formula; space group; system; measured; method; remark; formation enthalpy [eV per atom]
Ti4IrS8; C2/m; -; -; r²SCAN; -; -1.38
RhPtSb4; P21/c; -; -; r²SCAN; -; -0.46
corundum-type Mg4Ta2O9; -; -; -; HSE06; -; -2.93
Lu4NO3; Pm-3m; -; -; r²SCAN; -; -2.71
Na4HF3; Pm-3m; -; -; r²SCAN; -; -2.28
ZrTaTc2; Fm-3m; -; -; r²SCAN; -; -0.49
Sr3MoO6; R-3; -; -; r²SCAN; -; -2.85
Mg2Sc6O; Fm-3m; -; -; r²SCAN; -; -0.72
TaS2; P63/mmc; no spin; TaS2 (P63/mmc): formation enthalpy = -354 kJ/mol, or -1.223 eV/atom (powder, Kubaschewski's thermochemical tables); r²SCAN; -; -1.20
CsK2BiF6; R3; -; -; PBEsol; -; -2.66
Mg2HgGe; Fm-3m; -; -; r²SCAN; -; -0.14
La2MoO6; P-1; -; -; r²SCAN; -; -2.89
perite PbBiO2Cl; -; -; -; r²SCAN+rVV10; -; -1.49
InSnSe; P-3m1; -; -; r²SCAN+rVV10; -; -0.36
HgCdGeO4; Cmcm; -; -; r²SCAN; -; -1.28
ZrTa2Ge6; C222; -; -; PBEsol; -; -0.45
Zr5O2N; C2/c; -; -; r²SCAN; -; -1.94
Co2Al2Ge; P-3m1; -; -; RPA@r²SCAN; -; -0.34
Sc5NiAu4; P4/mmm; -; -; r²SCAN; -; -0.77
SrGa2Sn2; I4/mmm; -; -; r²SCAN; -; -0.34
NixFe1−xTiO3 (x = 0.5); R-3; random alloy; -; r²SCAN+U; -; -2.54
half-Heusler ErPdBi; -; -; -; revTPSS; -; -0.91
Ba2Sr4Bi3O2; I4/mmm; -; -; HSE06; doubtful: it includes the strain energy of another functional's geometry; -1.63
TiGeSb; P4/nmm; -; -; r²SCAN; -; -0.45
Ag4AuSn; C2; -; -; r²SCAN; -; -0.02
LaPt2Cu; R-3m; -; -; r²SCAN; -; -0.87
In12Sn2Bi7; P-6; -; -; r²SCAN+rVV10; -; 0.08
ErCo3P2; Pmmn; -; -; r²SCAN; -; -0.91
antigorite (Mg48Si34O85(OH)62); -; -; formation enthalpy = -71425 kJ/mol (antigorite, 298.15 K); PBE+D3; it relaxed far from the starting structure; -2.31
La2Rh3IrSn4; P-4m2; -; -; r²SCAN; -; -0.78
CaZrO3; I4/mcm; -; CaZrO3 (Pnma): formation enthalpy = -1765.2 kJ/mol (298 K); r²SCAN; -; -3.52
MnCdSe2; P-3m1; 1 + 1 superlattice; -; PBEsol; -; -0.34